- ReH7C2O5 (P-1, Z = 2, 193 K, diffraction): unit cell volume (lab-measured) 283.3 Å³, or 9.44 Å³ per atom
- SrTe3O8 (P42/m, Z = 2, 295 K, diffraction): unit cell volume (lab-measured) 315.6 Å³, or 13.15 Å³ per atom